Computed values

When CaY2Po4 (C2/m) is calculated with r²SCAN+rVV10, harmonic, the ratio of the frequencies just above and just below the lowest phonon gap in r2SCAN (1 for a gapless spectrum) is 1.18, the r2SCAN ZPE is 18.4 meV per atom and the vibrational contribution to the entropy at 298 K using the r²SCAN functional is 329.0 J/(mol K).
When V8Cr2Mn (C2/m) is calculated with r²SCAN, the E above hull is 16 meV per atom, the atomisation energy per atom is 4.35 eV atom⁻¹, the density of states at the Fermi level is 0.88 per eV per atom, the unrenormalized Sommerfeld coefficient γ0 is 22.7 mJ/(mol K²) and the mass per unit volume is 6.73 g/cm3.
When TiAg9 (C2/m) is calculated with r²SCAN, the E above hull is 56 meV per atom, the atomisation energy per atom is 3.01 eV atom⁻¹, the density of states at the Fermi level is 0.40 per eV per atom, the unrenormalized Sommerfeld coefficient γ0 is 9.3 mJ/(mol K²) and the mass per unit volume is 9.83 g/cm3.
We ran r²SCAN on Ti10Ni9Sb10 (P1) and found that its E above hull is 53 meV per atom, its atomisation energy per atom is 4.50 eV atom⁻¹, its density of states at the Fermi level is 0.66 per eV per atom, its unrenormalized Sommerfeld coefficient γ0 is 45.2 mJ/(mol K²), its mass per unit volume is 7.25 g/cm3 and its spin-orbit-corrected formation energy per atom is -0.557 eV atom⁻¹.
When FeCoAl2 (Fm-3m) (at 5 GPa) is calculated with PET-OMAD-S (machine-learned potential), the lowest optical-branch frequency at the BZ center (negative for an imaginary mode) is 258.7 1/cm, the mean linear thermal expansivity at 300 K is 8.633 ppm/K, the mode-averaged Grüneisen parameter at T = 300 K is 1.676, the CP(T = 300 K) is 85.60 J/(mol K) and the entropy at 298.15 K is 80.56 J/(mol K).
When TaPt (Pmma) is calculated with r²SCAN, the E above hull is 22 meV per atom, the atomisation energy per atom is 7.49 eV atom⁻¹, the density of states at the Fermi level is 0.46 per eV per atom, the unrenormalized Sommerfeld coefficient γ0 is 2.18 mJ/(mol K²), the mass per unit volume is 19.24 g/cm3 and the spin-orbit-corrected formation energy per atom is -0.668 eV atom⁻¹.
When ScFe4Si2 (Pnnm) is calculated with PBEsol+DMFT at 600 K with a fixed double counting, the magnetic-ion share of the DMFT DOS at the gap edge where that share is smaller (0 if gapless or if a wide band sets the gap) is 0.00 % and the electronic heat capacity coefficient by DMFT is 90.3 mJ/(mol K²).
When TiIn (P4/mmm) is calculated with PBEsol+DMFT, the Sommerfeld coefficient γ is 9.158 mJ/(mol K²).
When La2Rh3Si5 (Ibam) is calculated with r²SCAN, harmonic, at constant volume, the r²SCAN-calculated harmonic lattice heat capacity Cv at 298 K is 227 J/(mol K).
When Ba5AgAu2 (I4/mcm) is calculated with r²SCAN, the E above hull is 24 meV per atom, the atomisation energy per atom is 2.95 eV atom⁻¹, the density of states at the Fermi level is 0.77 per eV per atom, the unrenormalized Sommerfeld coefficient γ0 is 14.56 mJ/(mol K²), the mass per unit volume is 6.21 g/cm3 and the spin-orbit-corrected formation energy per atom is -0.468 eV atom⁻¹.
When TiSnS4 (P21/c) is calculated with PBEsol+DMFT, the Sommerfeld coefficient γ is 2.670 mJ/(mol K²).
We ran r²SCAN+U on CaCu3Co4O12 (Im-3) and found that its phonon entropy Sph(50 K) is 8 J/(mol K), its phonon entropy Sph(100 K) is 50 J/(mol K), its phonon entropy Sph(200 K) is 178 J/(mol K), its phonon entropy Sph(298 K) is 304 J/(mol K), its phonon entropy Sph(600 K) is 594 J/(mol K) and its phonon entropy Sph(1000 K) is 834 J/(mol K).
We ran r²SCAN on Pd2Au13 (P-1) and found that its E above hull is 3 meV per atom, its atomisation energy per atom is 3.56 eV atom⁻¹, its density of states at the Fermi level is 0.28 per eV per atom, its unrenormalized Sommerfeld coefficient γ0 is 10.1 mJ/(mol K²), its mass per unit volume is 17.9 g/cm3 and its spin-orbit-corrected formation energy per atom is -0.051 eV atom⁻¹.
We ran r²SCAN on CoRhSn4 (I4/mcm) and found that its E above hull is 117 meV per atom, its atomisation energy per atom is 3.95 eV atom⁻¹, its density of states at the Fermi level is 0.36 per eV per atom, its unrenormalized Sommerfeld coefficient γ0 is 5.10 mJ/(mol K²), its mass per unit volume is 8.92 g/cm3 and its spin-orbit-corrected formation energy per atom is -0.082 eV atom⁻¹.
When niobium diboride (NbB2) (P6/mmm) (keeping the WB2 lattice) is calculated with PBEsol+DMFT, the Sommerfeld coefficient γ is 2.568 mJ/(mol K²). As measured, NbB2 (P6/mmm) has a Sommerfeld coefficient of 2.22 mJ/(mol K²) (roughly, below 10 K, by relaxation calorimetry, on a polycrystal).
We ran r²SCAN on ScFe5Al7 (Imm2) and found that its E above hull is 0.0 meV per atom, its atomisation energy per atom is 4.39 eV atom⁻¹, its density of states at the Fermi level is 0.35 per eV per atom, its unrenormalized Sommerfeld coefficient γ0 is 10.7 mJ/(mol K²) and its mass per unit volume is 4.66 g/cm3.
When Zr5Ni4P4 (I4/m) is calculated with r²SCAN, the E above hull is 79 meV per atom, the atomisation energy per atom is 5.78 eV atom⁻¹, the density of states at the Fermi level is 0.65 per eV per atom, the unrenormalized Sommerfeld coefficient γ0 is 20.0 mJ/(mol K²) and the mass per unit volume is 7.03 g/cm3.
When BaGa2Sn2 (I4/mmm) is calculated with r²SCAN, the E above hull is 52 meV per atom, the atomisation energy per atom is 3.26 eV atom⁻¹, the density of states at the Fermi level is 0.35 per eV per atom, the unrenormalized Sommerfeld coefficient γ0 is 4.10 mJ/(mol K²), the mass per unit volume is 6.17 g/cm3 and the spin-orbit-corrected formation energy per atom is -0.411 eV atom⁻¹.
We ran r²SCAN on CoNi2AuN (P4/mmm) and found that its E above hull is 10 meV per atom, its atomisation energy per atom is 4.47 eV atom⁻¹, its density of states at the Fermi level is 0.50 per eV per atom, its unrenormalized Sommerfeld coefficient γ0 is 5.95 mJ/(mol K²), its mass per unit volume is 11.55 g/cm3 and its spin-orbit-corrected formation energy per atom is -0.028 eV atom⁻¹.
We ran PBEsol+DMFT on Ir2Ni (Pnma) and found that its Sommerfeld coefficient γ is 10.944 mJ/(mol K²).
We ran r²SCAN on Ba5PdN (C2/c) and found that its E above hull is 62 meV per atom, its atomisation energy per atom is 3.12 eV atom⁻¹, its density of states at the Fermi level is 0.58 per eV per atom, its unrenormalized Sommerfeld coefficient γ0 is 9.52 mJ/(mol K²) and its mass per unit volume is 3.70 g/cm3.
When YScAl (I4mm) is calculated with r²SCAN, the E above hull is 84 meV per atom, the atomisation energy per atom is 4.18 eV atom⁻¹, the density of states at the Fermi level is 0.77 per eV per atom, the unrenormalized Sommerfeld coefficient γ0 is 5.49 mJ/(mol K²) and the mass per unit volume is 3.70 g/cm3.
We ran r²SCAN on Ta2Nb5Co6 (R-3m) and found that its E above hull is 39 meV per atom, its atomisation energy per atom is 5.98 eV atom⁻¹, its density of states at the Fermi level is 0.92 per eV per atom, its unrenormalized Sommerfeld coefficient γ0 is 28.2 mJ/(mol K²), its mass per unit volume is 10.54 g/cm3 and its spin-orbit-corrected formation energy per atom is -0.108 eV atom⁻¹.
We ran PET-OMat, harmonic, on a structure that the potential relaxed and DFT didn't on MgFeGa (Cmcm) and found that its MLIP ratio of the top to the bottom of the first phonon gap (1 if gapless) is 1, its vibrational zero-point energy calculated with a machine learning force field is 33.3 meV per atom and its MLIP vibrational entropy S_vib at 298 K is 93.3 J/(mol K).